Simulation summary

1. a-Ta2O5-HfO2-Al2O3-Nb2O5 (38.1 mol% Ta2O5, 11.9 mol% Al2O3 and 8.7 mol% Nb2O5, balance HfO2): r2SCAN+rVV10 (remark: a learned potential made the glass; this method failed its lab check; its conductivities tend to be low) Allen-Feldman thermal conductivity at 300 K 0.702 W/(m K), thermal diffusivity at 300 K 0.311 mm²/s
2. monoclinic RbTi2Br6 (rubidium titanium bromide) [C2/m, #12]: r2SCAN+U+rVV10 net magnetic moment 0.33 μB/atom
3. tetragonal CuSn2 intermetallic [I4/mcm, #140]: r²SCAN width of hyperbolic range 0.00 eV, mean interband ε2 from 800 to 2500 nm 83
4. rhombohedral AuRuF6 (gold ruthenium fluoride) [R-3, #148]: r²SCAN magnetisation 0.30 T
5. trigonal Bi1 Ge1 Li1 Te3 [P3m1, #156]: DFT-LDA (remark: without LO-TO splitting) highest zone-center phonon frequency 226 cm-1
6. trigonal RbTlWCl6 (rubidium thallium tungsten chloride) [P-31c, #163]: r2SCAN+U+rVV10 electron density of states mass 4.1 m_e, effective density of conduction states at 300 K 2.1e+20 per cm³, distance to the next conduction band of its spin 0.89 eV, hole mass 3.5 m_e, hole density of states mass 4.1 m_e, effective density of valence states at 300 K 2.1e+20 per cm³
7. Zr6MnIn2 [P-62m]: GGA-PBEsol (remark: without LO-TO splitting) highest zone-center phonon frequency 233 cm-1
8. tetragonal Lu3 N3 O4 Si2 [I-4m2, #119]: HSE volume 10.1 Å³/atom
9. Hg0.486Cd0.514Te [F-43m], random alloy: r2SCAN+rVV10 formation energy -0.34 eV/atom
10. orthorhombic V2FeIr3 intermetallic [Cmmm, #65]: AM05 (remark: doubtful) net magnetic moment 0.10 μB/atom
11. Na2CdRhF8 [Cmmm]: HSE theoretical band gap 2.28 eV
12. zinc-blende gallium mononitride [F-43m, #216]: HSE06+D3 formation energy -0.65 eV/atom; vs experiment: GaN (P63mc): formation enthalpy -100 kJ/mol, or -0.54 eV/atom
13. rhombohedral C4 Ca1 Ni3 O12 [R32, #155]: HSE theoretical band gap 5.06 eV
14. ilmenite-type magnesium metastannate [R-3, #148]: a photodiode's simulation (drift-diffusion, with HSE06's gap and AMSET on r2SCAN's bands) photodiode bandwidth 20.99 GHz, bandwidth-efficiency product 20.99 GHz, saturation current density 2534.8 A/cm², quantum efficiency at 213 nm 100 %
15. monoclinic K2Cd3SnP4 (potassium cadmium tin phosphide) [Cm, #8]: r2SCAN+rVV10 volume 25.5 Å³/atom
16. Ni7AuSn8 [P-3m1]: vdW-DF formation energy -0.01 eV/atom
17. tetragonal Sc3Rh2Zn intermetallic [P4/mmm, #123]: r²SCAN nearest neighbours (Sc–Rh) 2.77 Å, nearest neighbours (Sc–Zn) 2.88 Å
18. hexagonal ordered ZnGa0.5Al1.5 [P63/mmc, #194]: r²SCAN colour CIELAB (L*) 96, colour CIELAB (a*) -1, colour CIELAB (b*) 1, colour CIELAB (C*) 1
19. monoclinic CaIn2F8 (calcium indium fluoride) [C2/m, #12]: r²SCAN field gradient Vzz (Ca) 3.43 ×10²¹ V/m², field gradient's asymmetry (Ca) 0.59, quadrupole coupling size (Ca) 3.39 MHz, highest NQR line (Ca) 0.700 MHz, field gradient Vzz (In) 17.2 ×10²¹ V/m², field gradient's asymmetry (In) 0.70
20. tetragonal calcium copper tetrasilicate [P4/ncc, #130]: r²SCAN bulk modulus 110 GPa
21. orthorhombic chromium thiobromide [Pmmn, #59]: r2SCAN+rVV10 shifted to the HSE06 gap theoretical onset above band gap 0.01 eV, efficiency of an ideal solar cell 0.5 μm thick by direct absorption 26.8 %
22. trigonal Ca2PdIn6 intermetallic [P-3m1, #164]: r²SCAN field gradient Vzz (Ca) 1.18 ×10²¹ V/m², field gradient's asymmetry (Ca) 0.00, quadrupole coupling size (Ca) 1.16 MHz, highest NQR line (Ca) 0.249 MHz, field gradient Vzz (In) -4.61 ×10²¹ V/m², field gradient's asymmetry (In) 0.66
23. orthorhombic ScFeGa intermetallic [Imma, #74]: r²SCAN plasma frequency 3.76 eV, rms Fermi velocity 3.66 ×10⁵ m/s, resistivity times mean free path 15.7 ×10⁻¹⁶ Ω m², lowest plasma frequency 3.04 eV, highest plasma frequency 4.22 eV, resistivity times mean free path along best axis 13.5 ×10⁻¹⁶ Ω m²
24. rhombohedral ordered In0.6Al0.4P0.6Sb0.4 [R3m, #160]: r²SCAN lowest optical phonon at the zone centre (negative if imaginary) 30.77 cm⁻¹
25. monoclinic Cl2 I4 Rb2 Tc1 [C2/m, #12]: r2SCAN+rVV10 sizes of spin moments (with spin-orbit coupling, Tc) 2.07 μB
26. tetragonal Ag2 Na1 P1 Se4 [I-42m, #121]: HSE theoretical band gap 1.40 eV
27. cubic MgScIr4 intermetallic [F-43m, #216]: GGA-PBEsol Poisson's ratio (Hill average) 0.324, longitudinal speed of sound in a polycrystal 4.930 km/s, transverse speed of sound in a polycrystal 2.518 km/s, elastic Debye temperature 331.5 K
28. La3YMn4Si4 [P4mm]: r²SCAN elastic constant (C11) 147 GPa, elastic constant (C12) 29.2 GPa, elastic constant (C13) 42.9 GPa, elastic constant (C33) 81.9 GPa, elastic constant (C44) 46.8 GPa, elastic constant (C66) 61.2 GPa
29. RbCuInCl6 [C2]: HSE sizes of the largest moments within atomic spheres (Cu) 0.68 μB
30. KSrBr3 [R-3], (01-12) surface: r2SCAN+rVV10 surface energy 0.24 J/m2
31. rhombohedral NiPtO3 (nickel platinum oxide) [R-3, #148]: PBEsol+SOC net magnetic moment 0.00 μB/atom
32. HfTeHI [R3m], +4.5% shear strain between [1-100] and [0001]: rVV10 hole mass (harmonic mean over directions) 0.614 m_e, energy relative to the unstrained cell 1.668 meV/atom, shear stress 0.540 GPa